Reported measurements

When DyGa (Cmcm, Z = 4, diffraction) is measured, the unit cell volume is 192.2 Å³, or 24.02 Å³ per atom. When Al2B3HO8 (Pnma, 56 atoms per cell, 293 K, diffraction) is measured, the unit cell volume is 697.4 Å³, or 12.45 Å³ per atom. Researchers measured EuBi2IO4 (P4/mmm, 8 atoms per cell, diffraction) and found that its unit cell volume is 148.2 Å³, or 18.52 Å³ per atom. When H7C6N3 (P21/c, 64 atoms per cell, 293 K, diffraction) is measured, the unit cell volume is 675.9 Å³, or 10.56 Å³ per atom. Researchers measured TiN (rocksalt, Fm-3m, Z = 4) and found that its unit cell volume is 76.12 Å³, or 9.51 Å³ per atom. Researchers measured KC6O3NH6SBrCl (P21/c, 80 atoms per cell, 293 K, diffraction) and found that its unit cell volume is 1059 Å³, or 13.23 Å³ per atom. When Na2MnCrF7 (trigonal weberite, P3121, Z = 6) is measured, the unit cell volume is 880.5 Å³, or 13.34 Å³ per atom. Researchers measured Ho (P63/mmc, 2 atoms per cell) and found that its unit cell volume is 62.24 Å³, or 31.12 Å³ per atom.